{"formula": "Bi2Te2Se", "sg": "P21/m", "xc": "r2SCAN + SOC", "remark": "The undoped crystal's own electrons and holes change the coefficient by 10 μV/K or more up to 10¹⁹ per cm³ at 300 K, up to 10²⁰ at 600 K and up to 10²¹ at 900 K, and the second set's often at heavier doping and lower temperature too. Those values, of which some even have their sign reversed, hang on the gap, and on giving electrons and holes the same relaxation time. r2SCAN usually makes a gap too narrow. HSE06 gives these bands a gap of 0.17 eV", "undoped Seebeck coefficient with scattering by density of states (300 K) [μV/K]": -192, "undoped Seebeck coefficient with scattering by density of states (600 K) [μV/K]": -121, "undoped Seebeck coefficient with scattering by density of states (900 K) [μV/K]": -113}
{"formula": "ordered CrRuFeIn0.5Ga0.5", "sg": "P-4m2", "case": "1 + 1 superlattice", "xc": "optB86b-vdW", "remark": "doubtful: it includes the strain energy of another functional's geometry", "energy of formation [eV/atom]": 0.11}
{"formula": "C12H8ClNO5S", "sg": "P-1", "xc": "r2SCAN+rVV10", "energy above hull [meV/atom]": 400, "cohesive energy [eV/atom]": 5.01, "density [g/cm³]": 1.68}
{"formula": "TiRhSi", "sg": "Pnma", "xc": "DFT-r2SCAN", "interband ε2 (3 eV)": 14, "interband ε2 (5 eV)": 10}
{"formula": "AlSiAsS", "sg": "P3m1", "case": "at 300 K", "xc": "r2SCAN+rVV10", "median free path (heat carriers) [nm]": 170, "median speed (heat carriers) [km/s]": 3.3, "median lifetime (heat carriers) [ps]": 46}
{"formula": "CsBaVTe4", "sg": "P21/m", "xc": "r2SCAN+rVV10", "electrons per atom (filled shells, Cs 5p)": 6.0, "band centre from the valence band top (filled shells, Cs 5p) [eV]": -8.55, "electrons per atom (filled shells, Ba 5p)": 6.0, "band centre from the valence band top (filled shells, Ba 5p) [eV]": -13.41, "electrons per atom (filled shells, V 3d)": 3.8, "band centre from the valence band top (filled shells, V 3d) [eV]": -2.16}
{"formula": "Mn6OF11", "sg": "C2", "xc": "r2SCAN+U shifted to the HSE06 gap", "refractive index at long wavelengths": 1.75, "electronic permittivity": 3.07, "birefringence at long wavelengths": 0.318, "birefringence at 589 nm": 2.101, "onset of direct absorption at 1 per μm [eV]": 1.42}
{"formula": "Al2TeSe2", "sg": "I41md", "xc": "r2SCAN+rVV10 shifted to the HSE06 gap", "refractive index at long wavelengths": 2.41, "electronic permittivity": 5.80, "refractive index at 589 nm": 2.55, "birefringence at long wavelengths": 0.000, "birefringence at 589 nm": 0.008, "Abbe number": 13}
{"formula": "aluminum nitride", "case": "Ga-vacancy pair (Ga_Al–V_Al)", "xc": "DFT-r2SCAN", "remark": "Ga_Al–v_Al can rearrange into a lower defect", "transition level above valence band (+1/0) [eV]": 0.34, "transition level above valence band (0/-1) [eV]": 1.51, "transition level above valence band (-1/-2) [eV]": 1.93, "transition level above valence band (-2/-3) [eV]": 2.40}
{"formula": "Ba2Cu(BO3)2", "sg": "C2/m", "case": "at 600 K", "xc": "DFT-r2SCAN", "median free path (heat carriers) [nm]": 5.0, "median speed (heat carriers) [km/s]": 2.4, "median lifetime (heat carriers) [ps]": 2.2}
{"formula": "Ta5V5Si6", "sg": "Amm2", "xc": "DFT-r2SCAN", "net moment [μB/atom]": 0.11}
{"formula": "K4ZrS4", "sg": "P-1", "xc": "r2SCAN+rVV10", "electrons per atom (filled shells, K 3p)": 6.0, "band centre from the valence band top (filled shells, K 3p) [eV]": -12.70, "electrons per atom (filled shells, Zr 4d)": 2.7, "electrons per atom (filled shells, S 3p)": 5.0, "band centre from the valence band top (filled shells, S 3p) [eV]": -0.91}
{"formula": "AuAsSe", "sg": "P1", "xc": "DFT-r2SCAN", "electrons per atom (filled shells, Se 4p)": 4.3, "band centre from the Fermi level (filled shells, Se 4p) [eV]": -4.21}
{"formula": "Ce2BiCuS5", "sg": "Pnma", "xc": "DFT-r2SCAN", "energy above hull [meV/atom]": 0.0, "cohesive energy [eV/atom]": 4.74, "density [g/cm³]": 5.86, "formation energy with spin-orbit coupling [eV/atom]": -1.484}
{"formula": "Ca2YSe3", "sg": "P-3m1", "case": "wavelength: 633, thickness: 10", "xc": "DFT-PBEsol", "redness a*": -3, "yellowness b*": -19, "chroma C*": 20, "share of sunlight that a flat surface absorbs [%]": 65, "transmittance of daylight through a film 10 nm thick [%]": 91, "width of the hyperbolic range of photon energy [eV]": 0.48}
{"formula": "PaPt5", "sg": "F-43m", "case": "(100) surface, ending in half a plane of Pt over 2 Pt", "xc": "DFT-r2SCAN", "work function [eV]": 5.18}
{"formula": "BaCu2P2", "sg": "I4/mmm", "xc": "DFT-r2SCAN", "electrons per atom (filled shells, Ba 5p)": 6.0, "band centre from the Fermi level (filled shells, Ba 5p) [eV]": -13.54, "electrons per atom (filled shells, Cu 3d)": 9.8, "band centre from the Fermi level (filled shells, Cu 3d) [eV]": -3.42, "electrons per atom (filled shells, P 3p)": 4.2, "band centre from the Fermi level (filled shells, P 3p) [eV]": -4.00}
{"formula": "Ca3(BO3)P", "sg": "P63/mmc", "xc": "DFT-r2SCAN", "density [g/cm³]": 2.66, "energy above competing phases [meV/atom]": -13, "cohesive energy [eV/atom]": 5.65}
{"formula": "NaPb2GaO6", "sg": "R3", "xc": "DFT-r2SCAN", "r2SCAN gap without the coupling [eV]": 0.83}
{"formula": "moganite (silica)", "case": "+1.5% biaxial strain in the (010) plane, other dimensions held", "xc": "DFT-PBEsol", "remark": "without LO-TO splitting", "top optical phonon [cm-1]": 1175, "expt.": "unstrained SiO2 (P42/mnm): highest zone-centre phonon 966.2 cm⁻¹ (Raman)"}
{"formula": "ordered Ta1.5Nb1.5Sn", "sg": "Pmm2", "xc": "DFT-r2SCAN", "interband ε2 (3 eV)": 19, "interband ε2 (5 eV)": 10}
{"formula": "RbInTe2", "sg": "I4/mcm", "xc": "DFT-r2SCAN", "bulk modulus [GPa]": 18}
{"formula": "K2P2O5F2", "sg": "C2/c", "xc": "DFT-r2SCAN", "mean on site force constant (K) [N/m]": 42, "mean on site force constant (P) [N/m]": 1069, "mean on site force constant (O) [N/m]": 381, "mean on site force constant (F) [N/m]": 216}
{"formula": "zinc orthotitanate", "sg": "Imma", "xc": "DFT-r2SCAN", "energy above hull [meV/atom]": 31, "cohesive energy [eV/atom]": 5.05, "density [g/cm³]": 5.34, "expt.": "Zn2TiO4 (spinel, Fd-3m): density 5.12 g/cm³"}